Compound	Symmetry	Case	measured	Method	Remark	Result
ScPdAg	Cmcm	-	-	DFT-r2SCAN	-	density of states N(E) averaged over approximately E_F ± 0.2 eV 0.465 states/eV per atom
La12ZrIn3	P4/mmm	-	-	DFT-r2SCAN	-	magnetization M 0.0 μB/atom
(10-10) CoCuSn₂ surface	P-3m1	3.4 Å film	-	DFT-PBEsol	-	surface energy γ 1.2 J/m^2
ilmenite-type zinc tin trioxide	-	-	-	DFT-r2SCAN	-	axial strain ε_a (%) at a volume strain of 1% 0.25; per cent change in c-axis length for a unit-cell volume change of 1 per cent 0.51
ZrAu6Al	C2/m	-	-	DFT-r2SCAN	-	bare plasma frequency ω_pl 4.01 eV; root-mean-square Fermi velocity 6.60 ×10⁵ m/s; ρλ 21.3 ×10⁻¹⁶ Ω m²; lowest free-carrier plasma energy 3.20 eV; maximum plasma frequency 4.72 eV; product of bulk resistivity and mean free path (ρ_0λ) along the optimal axis 15.5 ×10⁻¹⁶ Ω m²
CS₁₄	R-3m	at 1 GPa	-	DD-RSH-CAM	-	theoretical band gap 4.3 eV
TaNbCAs	P-3m1	Sn substituting for As, 1 in 8	-	r2SCAN+SOC	-	density of states N(E) averaged over approximately E_F ± 0.4 eV 0.322 states/eV per atom
CaBe₂N₂	I4/mcm	-	-	DFT-r2SCAN	-	thermal pressure coefficient along the a axis at 300 K 1.7 MPa/K; compressive thermal stress along b per unit temperature rise in a fixed cell at 300 K 1.7 MPa/K; thermal pressure coefficient along the c axis at 300 K 3.7 MPa/K
MgRhAl11	C2/m	-	-	DFT-r2SCAN	-	NN Rh–Al separation 2.57 Å; NN Al–Al separation 2.59 Å; NN Mg–Al separation 3.19 Å
iron monoboride (FeB)	Pnma	on the lattice of VB	unstrained FeB (FeB type, Pnma): saturation moment per atom = 0.56 μB (bulk magnetic measurements)	DFT (LDA)	-	magnetization M 0.6 μB/atom
Pd₈Ga₂Sn	Immm	-	-	DFT-r2SCAN	-	g(E_F) 0.32 per eV per atom
Ta₂SiC	P6₃/mmc	-	-	DFT-r2SCAN	-	mean ε2 over 800–2500 nm (interband only, no Drude term) 30
MgHgSe₂	P3m1	-	-	r2SCAN with spin–orbit coupling	The undoped crystal's own electrons and holes change the coefficient by 10 μV/K or more up to 10¹⁸ per cm³ at 600 K and up to 10¹⁹ at 900 K, and the second set's often at heavier doping and lower temperature too. Those values, of which some even have their sign reversed, hang on the gap, and on giving electrons and holes the same relaxation time. r2SCAN usually makes a gap too narrow. HSE06 gives these bands a gap of 1.03 eV	ratio of electrical conductivity to relaxation time at 600 K without doping 0.0090 ×10¹⁸ per Ω m s; ratio of electrical conductivity to relaxation time at 900 K without doping 0.13 ×10¹⁸ per Ω m s
Pt5ZnGa2	Cmmm	-	-	DFT-r2SCAN	metallic, and in good metals electrons carry most of the heat	K/G 2.80; longitudinal sound velocity 4.39 km/s; sound velocity v_T (shear mode) 2.16 km/s; average sound speed v_avg 2.43 km/s; Debye temp. 295 K; κ_ph,min 0.81 W/m-K
BaZrₓTi₁₋ₓO₃ (x = 0.75)/SrₓPb₁₋ₓSnO₃ (x = 0.5) heterojunction on a (001) BaZr₀.₇₅Ti₀.₂₅O₃ substrate	-	-	-	a dielectric-dependent hybrid with spin–orbit coupling	-	valence-band edge of BaZr₀.₇₅Ti₀.₂₅O₃ above that of Sr₀.₅Pb₀.₅SnO₃ -0.465 eV; theoretical bandgap of BaZr₀.₇₅Ti₀.₂₅O₃ 4.255 eV; theoretical bandgap of Sr₀.₅Pb₀.₅SnO₃ 3.041 eV
Au₆Zn₇	R-3m	-	-	DFT-r2SCAN	-	ρλ product along the least favorable axis 16.4 ×10⁻¹⁶ Ω m²
(pentafluorophenyl)silver(I) (AgC₆F₅)	Cmcm	n-type carriers	-	HSE06 with spin–orbit coupling	-	Seebeck coefficient S at T = 300 K and doping concentration 1e+18 cm⁻³ -700 μV/K; Seebeck coefficient S at T = 300 K and doping concentration 1e+19 cm⁻³ -502 μV/K; Seebeck coefficient S at T = 300 K and doping concentration 1e+20 cm⁻³ -305 μV/K; Seebeck coefficient S at T = 300 K and doping concentration 1e+21 cm⁻³ -115 μV/K
AgAu3	Cmmm	-	-	DFT-r2SCAN	-	mean ε2 over 800–2500 nm (interband only, no Drude term) 6.6
PuTeBr	Cmcm	-	-	r2SCAN+rVV10	-	electron effective mass m* 6.00 m₀
Li₄Sn₃O₈	R-3m	-	-	DFT-HSE06	-	theoretical band gap 4.0 eV
BSiON glass (18.5 at.% B, 18.5 at.% Si, 59.9 at.% O and 3.2 at.% N)	-	-	-	r2SCAN+rVV10	a learned potential made the glass	longitudinal acoustic velocity 4.84 km/s; transverse acoustic velocity 2.88 km/s
Zr₈Ru₃Zn	P4/mmm	-	-	DFT-HSE06	-	heat of formation -0.5 eV/atom
CoGa₂O₅	Pnnm	-	-	r2SCAN+U	the magnetic order is undecided	magnetization M 0.1 μB/atom
CdZn₃Sn₂O₈	R-3m	-	-	DFT-r2SCAN	-	lowest optical phonon frequency at Γ (imaginary shown as negative) 86.70 1/cm
LiCa₇Ge₃H₃	Pnma	cobalt dopant on a lithium site (CoLi), in the growth that favours it most	-	r2SCAN with HSE06 band edges	further charges may be stable	defect formation energy at mid-gap 0.99 eV
YPb₂SbO₆	C2/m	-	YPb2SbO6 (C2/c): volume = 14.33 Å³/atom (300 K, diffraction)	MACE-MPA-0 (machine-learned potential)	-	V/N 15 Å^3/atom
MnCoGe	I4mm	-	-	SevenNet-l3i5 (machine-learned potential)	doubtful: it relaxed to a cell whose proportions differ from the given one's by over 8%; without LO-TO splitting	highest optical phonon frequency at Γ 255 1/cm
NiTi(PO₄)₂	R3	-	-	r2SCAN+U	-	energy above the convex hull 23 meV/atom; density 3.44 g cm⁻³
Ba₂In₂O₅(100) (Ima2) grown on MgH₂(110) (P4₂/mnm)	-	-	-	r2SCAN+rVV10	-	shortest nearest-neighbor distance across the interface 1.01 Å
ScHf2Ru4Al	R-3m	-	-	DFT-r2SCAN	-	heat of formation -0.8 eV/atom
CuGeAsS	R3m	at 600 K	-	DFT-r2SCAN	-	cutoff frequency for 50% of the phonon heat transport in 100 nm grains 61 1/cm; cutoff frequency for 90% of the phonon heat transport in 100 nm grains 113 1/cm
Al₃NO₃ glass	-	chlorine at an interstitial site (Clᵢ)	-	DFT-HSE06	this method missed its lab check in oxides; a learned potential made the glass	spread (1σ) across sites of the vertical defect level above E_v for charge 0 to -1 0.44 eV